DFT (PBEsol) gives ordered Cd0.25Hg0.75S [Cm, No. 8] a coefficient of linear expansion at 300 K averaged over the three principal axes of 1.962 10⁻⁶/K, a Grüneisen parameter at 300 K of 0.231, a C_p at 300 K of 46.82 J/(mol K) and an entropy at 298.15 K of 84.18 J/(mol K). PET-OMAD-S (machine-learned potential) gives chalcopyrite CuGaTe2 a coefficient of linear expansion at 300 K averaged over the three principal axes of 8.459 10⁻⁶/K, a Grüneisen parameter at 300 K of 0.912, a C_p at 300 K of 96.60 J/(mol K) and an entropy at 298.15 K of 164.08 J/(mol K). When CuGaTe2 (I-42d) is measured, the linear thermal expansion coefficient is 6.9 10⁻⁶/K (chalcopyrite, 300 K). DFT (PBEsol) gives ZnHgS2 [P-4m2] a coefficient of linear expansion at 300 K averaged over the three principal axes of 5.472 10⁻⁶/K, a Grüneisen parameter at 300 K of 0.656, a C_p at 300 K of 92.36 J/(mol K) and an entropy at 298.15 K of 145.24 J/(mol K). DFT (PBEsol) predicts that ordered K0.25Na0.75Cl [Pm-3m, No. 221] has a coefficient of linear expansion at 300 K averaged over the three principal axes of 42.35 10⁻⁶/K, a Grüneisen parameter at 300 K of 1.823, a C_p at 300 K of 51.50 J/(mol K) and an entropy at 298.15 K of 78.62 J/(mol K). PET-OMAD-S (machine-learned potential) predicts that cubic ScN has a coefficient of linear expansion at 300 K averaged over the three principal axes of 7.841 10⁻⁶/K, a Grüneisen parameter at 300 K of 1.636, a C_p at 300 K of 37.82 J/(mol K) and an entropy at 298.15 K of 29.62 J/(mol K). In the lab, ScN (Fm-3m) shows a linear thermal expansion coefficient of 8.4 10⁻⁶/K (face-centred cubic, 293 to 1343 K), a heat capacity of 37 J/(mol K) and a standard entropy of 29.7 J/(mol K) (298.15 K). PET-OMAD-S (machine-learned potential) predicts that rock-salt SrO [Fm-3m] has a coefficient of linear expansion at 300 K averaged over the three principal axes of 12.85 10⁻⁶/K, a Grüneisen parameter at 300 K of 1.526, a C_p at 300 K of 45.98 J/(mol K) and an entropy at 298.15 K of 56.44 J/(mol K). In the lab, it shows a linear thermal expansion coefficient of 13.5 10⁻⁶/K (cubic, 293 to 923 K), a Grüneisen parameter of 1.743 (rock salt, 298 K, thermodynamic, from expansion, bulk modulus and heat capacity), a heat capacity of 45 J/(mol K) (298.15 K, evaluated compilation) and a standard entropy of 55.52 J/(mol K) (298 K). PET-OMAD-S (machine-learned potential) gives GaB3As4 [P-43m, No. 215] a coefficient of linear expansion at 300 K averaged over the three principal axes of 4.890 10⁻⁶/K, a Grüneisen parameter at 300 K of 0.794, a C_p at 300 K of 156.24 J/(mol K) and an entropy at 298.15 K of 166.48 J/(mol K). DFT (PBEsol) gives rock-salt NaCl a coefficient of linear expansion at 300 K averaged over the three principal axes of 37.34 10⁻⁶/K, a Grüneisen parameter at 300 K of 1.642, a C_p at 300 K of 50.42 J/(mol K) and an entropy at 298.15 K of 71.50 J/(mol K). Measurements on NaCl (Fm-3m) find a linear thermal expansion coefficient of 38.59 10⁻⁶/K (halite, 273 K), a Grüneisen parameter of 1.56 (295 K, quoted experimental value), a heat capacity of 50.5 J/(mol K) (298.15 K, evaluated compilation) and a standard entropy of 72.38 J/(mol K) (298 K).